Simulation summary

We ran r2SCAN on ZnTa2O6 (zinc tantalate) (P-3, trigonal) and found that its enthalpy of formation is -2.7 eV atom⁻¹.

When GaNbO2 (P21/m) is calculated with r2SCAN, the enthalpy of formation is -2.0 eV atom⁻¹.

We ran HSE06 on WTaGe2Si2 (Amm2, orthorhombic) (remark: doubtful: it includes the strain energy of another functional's geometry) and found that its enthalpy of formation is -0.2 eV atom⁻¹.

We ran r²SCAN+rVV10 on ZrTe2 (zirconium(IV) telluride) (P63/mmc, hexagonal) and found that its enthalpy of formation is -0.9 eV atom⁻¹. When ZrTe2 (P-3m1) is measured, the formation enthalpy is -294.1 kJ/mol (powder, 298.15 K, fluorine combustion calorimetry).